| Crystal | Space group | System | Functional | Remark | Result | experimental value |
|---|---|---|---|---|---|---|
| Pb2NaIO6 | Fm-3m | - | r2SCAN meta-GGA | - | linear pressure coefficient of E_g 45.2 meV/GPa; calculated dE_g/d ln V -4.46 eV; calculated direct band gap deformation potential ∂E_g,dir/∂ln V -4.46 eV; bulk modulus 98.7 GPa | - |
| Gd5Sb3 | P63/mcm | - | r²SCAN+rVV10 | - | total spin magnetic moment with spin-orbit coupling 38.58 μB per formula unit | - |
| Ag7Cu | Fmmm | - | HSE06 hybrid DFT | - | ΔE_f 0.03 eV/atom | - |
| (100)-oriented CuNi3 surface | P4/mmm | terminated by 2 Ni, with NiCu beneath | r2SCAN meta-GGA | - | electron work function 4.26 eV | - |
| ZnAl2Zr7N11 | Cm | wavelength: 555, thickness: 200 | r²SCAN, for the best-conducting or the mean polarisation | above a zero of ε1 at 1.72 eV that is too damped to count | lowest plasmon energy for the most conductive or the average polarisation 15.52 eV | - |
| Ba2ZnScSe5 | Cmc21 | - | r²SCAN+rVV10 | - | stiffness coefficient c44 10.3 GPa; stiffness coefficient c55 28.5 GPa; stiffness coefficient c66 21.5 GPa | - |
| Sn5HgRh2Rb | I4/mcm | - | r2SCAN meta-GGA | - | net magnetic moment μ 0.00 μB/atom | - |
| CuSeO4 | Pnma | - | r2SCAN meta-GGA | - | net magnetic moment μ 0.00 μB/atom | - |
| InCs5Br6 | C2/m | - | r²SCAN+rVV10 | - | effective mass of holes in a direction inclined at 3° to [10−1] 3.6 m₀; effective mass of holes in a direction inclined at 3° to [101] 10 m₀; hole effective mass along [010] 36 m₀ | - |
| ordered MoSe0.5S1.5 | Pm | 2D form, 2 layers | DFT-LDA | - | cleaving energy 0.35 J/m^2 | - |
| (010)-oriented SnBa2Te5 surface | Pnma | terminated by half a layer of SnTe, with Te beneath | r²SCAN+rVV10 | - | electron work function 3.77 eV | - |
| GaScMnYO6 | P31m | - | HSE06 hybrid DFT | - | calculated E_g 2.72 eV | - |
| antifluorite magnesium stannide | Fm-3m | - | r²SCAN with HSE06 band edges | - | p-type doping limit above the VBM -0.56 eV; n-type doping limit (E_CBM − E_F) -0.61 eV | - |
| (110)-oriented Na2KSb surface | Fm-3m | 8.2 Å film | LDA (VWN) | - | calculated E_g^dir 0.155 eV | Na2KSb (cubic, AlCu2Mn type, Fm-3m): band gap = 1.0 eV (p-type) |
| FePO4·H2O | C2/c | - | r²SCAN+U | - | Néel temperature T_N 33 K; mean-field estimate of the ordering temperature 63 K; Curie–Weiss θ -107 K; energy span of the magnon dispersion 8.8 meV; maximum spin wave speed c_max 4.0 km/s; minimum magnon velocity v_min 1.0 km/s | - |
| InP/In0.75Ga0.25As0.9375P0.0625 on InP(001) | - | - | HSE06 with spin–orbit coupling | - | ΔE_c (In0.75Ga0.25As0.9375P0.0625 relative to InP) -0.387 eV; ΔE_v (InP relative to In0.75Ga0.25As0.9375P0.0625) -0.490 eV; calculated band gap E_g of InP 1.384 eV; calculated band gap E_g of In0.75Ga0.25As0.9375P0.0625 0.508 eV | - |
| Ag2ZrSe2O6F2 | Cmce | Cl_O, site 8f at 0 0.24 0.92 | r²SCAN with HSE06 band edges | - | zero-phonon line for hole capture in charge state -1 2.11 eV; relaxation energy for hole capture in charge state -1 0.79 eV; mean energy of the phonons coupled to hole capture by a centre of charge -1 60 meV; classical nonradiative hole-trapping barrier (defect charge -1 before capture) 0.55 eV; luminescence band maximum for radiative capture of a hole by the defect with charge -1 1.32 eV; emission FWHM at 300 K for hole capture in charge state -1 0.56 eV | - |
| C16H6Cl2N4 | P21/c | - | r²SCAN+rVV10 | - | per-atom electron population of the occupied C(2p) states 2.6; band center ε_2p − E_VBM of occupied C states -5.26 eV; per-atom electron population of the occupied H(1s) states 0.7; band center ε_1s − E_VBM of occupied H states -5.95 eV; per-atom electron population of the occupied N(2p) states 3.5; band center ε_2p − E_VBM of occupied N states -4.22 eV | - |
| Ba3Lu4O9 | R32 | O vacancy, site 9d at 0.55 0 0, in the growth that favours it most | r²SCAN with HSE06 band edges | further charges may be stable; The perfect crystal gains by a distortion that a defect or a carrier set off in another calculation, so it is probably unstable at 0 K, and these numbers are for the undistorted form; From another starting structure this defect rearranged the whole cell, so a lower form exists, its energies are upper limits, and its levels may be wrong | defect formation energy E^f for a mid-gap Fermi level -0.99 eV | - |
| hydrogenated amorphous silicon, with 10% H | - | - | HSE06 hybrid DFT | a learned potential made the glass | calculated band gap including tail states 1.47 eV | - |
| Rb3CrF7 | P4/mbm | - | r²SCAN+U | - | modulus of elasticity in shear 13.9 GPa; elastic modulus 36.0 GPa; Poisson's coefficient ν 0.30; volumetric mass density 3.87 g/cm3; bulk modulus 29.4 GPa; universal anisotropy index A^U 2.6 | - |
| YCN2F | P21/m | F_i | r²SCAN with HSE06 band edges | further charges may be stable | zero-phonon line energy E_ZPL for capture of an electron by the defect with charge 0 3.41 eV; relaxation energy for electron capture in charge state 0 1.12 eV; average vibrational quantum for electron capture by a centre of charge 0 101 meV; lower-bound estimate of the Huang–Rhys parameter S for electron trapping in charge state 0 11.1; classical electron capture barrier for charge state 0 1.16 eV; vertical emission energy for radiative electron capture by the 0 state 2.28 eV | - |
| (11-20)-oriented TiHfAsP surface | P-3m1 | 9.0 Å film | rev-vdW-DF2 | doubtful: it includes the strain energy of another functional's geometry | specific surface energy 1.97 J/m^2 | - |
| tetragonal AlInAs2(112) [zincblende (110)] on cubic InAs(110), lattice match 2 | - | - | r²SCAN+rVV10 | - | interface separation work (W_sep) 1.49 J/m^2; minimum film–substrate interatomic distance 2.47 angstrom; interfacial dipole shift 0.10 eV | - |
| TiSe | P21/m | - | r²SCAN+rVV10 | - | per-atom electron population of the occupied Ti(3d) states 3.0; Ti 3d-band center vs. E_F (occupied states) -2.48 eV; per-atom electron population of the occupied Se(4p) states 4.5; Se 4p-band center vs. E_F (occupied states) -4.68 eV | - |
| B8 magnesium telluride | - | Ge_Te, 1 in 24 | HSEsol | - | calculated maximum gap around the Fermi energy 0.879 eV; calculated gap between the highest occupied and lowest unoccupied levels 0.879 eV; M_tot per cell 2 μ_B; largest on-site spin moment 0.515 μ_B | undoped MgTe (zincblende, F-43m): band gap = 3.4 eV (direct, low temperature) |
| rubidium barium phosphate (RbBaPO4) | Pnma | at 300 K | r2SCAN meta-GGA | - | wavenumber below which modes carry 50% of the heat in a polycrystal with 100 nm grains 50 cm-1; wavenumber below which modes carry 90% of the heat in a polycrystal with 100 nm grains 181 cm-1 | - |
| BaVAs2O8 | C2/m | - | r2SCAN meta-GGA | - | volume per atom 14.4 A^3/atom | BaVAs2O8 (P21/c): volume = 13.99 Å³/atom (diffraction) |
| CuGdAs2 | P4/nmm | - | r2SCAN meta-GGA | - | volumetric mass density 8.09 g/cm3 | - |
| Zn2CuK3F9 | C2/m | - | r²SCAN+U | - | maximum integrated spin magnetization within an atomic sphere 0.81 μ_B | - |
| w-boron nitride | P63mc | Be_B | r²SCAN with HSE06 band edges | further charges may be stable | (0/-1) level relative to the valence band maximum 0.35 eV; (0/-1) level's depth below the conduction band minimum 6.18 eV | BN (zinc blende, F-43m): defect level above the valence band = 0.3 eV (for Be, acceptor, activation energy, electrical measurements) |
| Zn2Mn4CN | P-3m1 | - | r2SCAN meta-GGA | - | per-atom electron population of the occupied Mn(3d) states 5.6; Mn 3d-band center vs. E_F (occupied states) -2.95 eV; per-atom electron population of the occupied Zn(3d) states 10; Zn 3d-band center vs. E_F (occupied states) -7.37 eV; per-atom electron population of the occupied C(2p) states 3.5; C 2p-band center vs. E_F (occupied states) -4.60 eV | - |